DFT results

formula & symmetry & system & lab value & functional & compression modulus [GPa] \\
\hline
TiTe2 & P6_3mc & - & TiTe2 (1T, CdI2-type trigonal, P-3m1): bulk modulus 28.6 GPa (powder, high-pressure synchrotron XRD) & r2SCAN+rVV10 & 29 \\
cyanospinel K2Hg(CN)4 & - & - & - & revPBE+D3 & 13 \\
ordered Mg0.25Hg0.75S & I-42m & - & - & r2SCAN+rVV10 & 61 \\
AlVF6 & R-3 & - & - & r2SCAN+U & 37 \\
Sr4Al5Sn & Amm2 & with the lattice vectors of Sr4Al5Ga & - & GGA-PBEsol & 42 \\
hcp Re & - & - & bulk modulus 372 GPa (hcp, earlier compression experiment) & GGA-PBEsol & 401 \\
Ag4SnSb & P4mm & - & - & r²SCAN & 78 \\
Mg2In & Pmmn & - & - & r²SCAN & 46 \\
SnGeS3 & P-31m & - & - & r2SCAN+rVV10 & 33 \\
RbNbCl6 & R-3m & - & - & GGA-PBEsol & 9 \\
Ba2ZnO3 & Cmc21 & - & - & PET-OMat-S (machine-learned potential) & 59 \\
PtIn2 & I4/mcm & - & - & GGA-PBEsol & 111 \\
CaF2 & Fm-3m & - & bulk modulus 83 GPa (fluorite) & r2SCAN+rVV10 & 93 \\
HfCr6P4 & P-6m2 & - & - & HSE & 250 \\
MgCoPt6O12 & Pmmm & - & - & r2SCAN+U & 216 \\
CrCoAs2 & Pmn2_1 & - & - & r²SCAN & 97 \\